DFT results

TiSc<sub>2</sub>B<sub>6</sub> (#166) | PBEsol | average linear thermal expansion coefficient at 300 K 5.363 ppm/K | macroscopic Grüneisen parameter at 300 K 1.258 | C<sub>p</sub> at 300 K 141.75 J/(mol K) | entropy at 298.15 K 93.24 J/(mol K)
cubic SnTe | PBEsol | average linear thermal expansion coefficient at 300 K 18.32 ppm/K | macroscopic Grüneisen parameter at 300 K 1.988 | C<sub>p</sub> at 300 K 50.82 J/(mol K) | entropy at 298.15 K 99.62 J/(mol K) [measured: linear thermal expansion coefficient 21 10⁻⁶/K (cubic, 270 K), heat capacity 12 cal/(mol K) (NaCl type, 300 K), standard entropy 98.7 J/(mol K) (298 K)]
TiMg<sub>3</sub>B<sub>8</sub> (#191) | PBEsol | average linear thermal expansion coefficient at 300 K 7.300 ppm/K | macroscopic Grüneisen parameter at 300 K 1.303 | C<sub>p</sub> at 300 K 192.5 J/(mol K) | entropy at 298.15 K 133.2 J/(mol K)
defect chalcopyrite In<sub>2</sub>ZnSe<sub>4</sub> | PET-OMAD-S (machine-learned potential) | average linear thermal expansion coefficient at 300 K 6.793 ppm/K | macroscopic Grüneisen parameter at 300 K 0.450 | C<sub>p</sub> at 300 K 167.72 J/(mol K) | entropy at 298.15 K 281.19 J/(mol K)
rock-salt CaTe | PBEsol | average linear thermal expansion coefficient at 300 K 15.57 ppm/K | macroscopic Grüneisen parameter at 300 K 1.479 | C<sub>p</sub> at 300 K 49.22 J/(mol K) | entropy at 298.15 K 80.98 J/(mol K) [measured: standard entropy 77 J/(mol K) (cubic)]
hexagonal HfB<sub>2</sub> | PET-OMAD-S (machine-learned potential) | average linear thermal expansion coefficient at 300 K 4.857 ppm/K | macroscopic Grüneisen parameter at 300 K 1.146 | C<sub>p</sub> at 300 K 50.61 J/(mol K) | entropy at 298.15 K 45.93 J/(mol K) [measured: linear thermal expansion coefficient 5.3 10⁻⁶/K (C32), heat capacity 49.45 J/(mol K) (298 K), standard entropy 10.2 cal/(mol K) (298 K)]
ordered Zn<sub>0.5</sub>Cd<sub>0.5</sub>Te (#115) | PBEsol | average linear thermal expansion coefficient at 300 K 6.867 ppm/K | macroscopic Grüneisen parameter at 300 K 0.725 | C<sub>p</sub> at 300 K 48.64 J/(mol K) | entropy at 298.15 K 88.56 J/(mol K)
ZrTiN2 (P4/mmm) | PBEsol | average linear thermal expansion coefficient at 300 K 6.829 ppm/K | macroscopic Grüneisen parameter at 300 K 1.869 | C<sub>p</sub> at 300 K 79.12 J/(mol K) | entropy at 298.15 K 71.28 J/(mol K)
NaCl-type SrS | LDA | average linear thermal expansion coefficient at 300 K 12.26 ppm/K | macroscopic Grüneisen parameter at 300 K 1.417 | C<sub>p</sub> at 300 K 47.82 J/(mol K) | entropy at 298.15 K 66.26 J/(mol K) [measured: linear thermal expansion coefficient 14 10⁻⁶/K (rock salt, 298 K), heat capacity 11.64 cal/(mol K) (293 K), standard entropy 16.3 cal/(mol K) (298.15 K, low-temperature calorimetry)]
rock-salt BaSe (Fm-3m) | PBE | average linear thermal expansion coefficient at 300 K 15.51 ppm/K | macroscopic Grüneisen parameter at 300 K 1.519 | C<sub>p</sub> at 300 K 50.06 J/(mol K) | entropy at 298.15 K 93.54 J/(mol K) [measured: standard entropy 89.6 J/(mol K) (298 K)]
B2 CdSc (#221) | PET-OMAD-S (machine-learned potential) | average linear thermal expansion coefficient at 300 K 13.97 ppm/K | macroscopic Grüneisen parameter at 300 K 1.549 | C<sub>p</sub> at 300 K 49.00 J/(mol K) | entropy at 298.15 K 79.50 J/(mol K)
FeSeS (#31) | PBEsol | average linear thermal expansion coefficient at 300 K 7.952 ppm/K | macroscopic Grüneisen parameter at 300 K 1.491 | C<sub>p</sub> at 300 K 65.01 J/(mol K) | entropy at 298.15 K 63.63 J/(mol K)
B2 YIn (Pm-3m) | PBEsol | average linear thermal expansion coefficient at 300 K 15.03 ppm/K | macroscopic Grüneisen parameter at 300 K 1.790 | C<sub>p</sub> at 300 K 50.54 J/(mol K) | entropy at 298.15 K 87.92 J/(mol K)
B4AsN3 (P-43m) | PBEsol | average linear thermal expansion coefficient at 300 K 3.895 ppm/K | macroscopic Grüneisen parameter at 300 K 1.148 | C<sub>p</sub> at 300 K 101.76 J/(mol K) | entropy at 298.15 K 60.256 J/(mol K)
B1 PbSe | PET-OMAD-S (machine-learned potential) | average linear thermal expansion coefficient at 300 K 21.92 ppm/K | macroscopic Grüneisen parameter at 300 K 2.185 | C<sub>p</sub> at 300 K 51.34 J/(mol K) | entropy at 298.15 K 105.36 J/(mol K) [measured: linear thermal expansion coefficient 19.4 10⁻⁶/K (298 K), Grüneisen parameter 2 (powder, 298 K, thermodynamic), heat capacity 50.3 J/(mol K) (NaCl type, 300 K), standard entropy 24.48 cal/(mol K) (clausthalite, 298.15 K)]
PdAuCu6 (Fm-3m) | PET-OMAD-S (machine-learned potential) | average linear thermal expansion coefficient at 300 K 15.39 ppm/K | macroscopic Grüneisen parameter at 300 K 2.405 | C<sub>p</sub> at 300 K 196.08 J/(mol K) | entropy at 298.15 K 276.00 J/(mol K)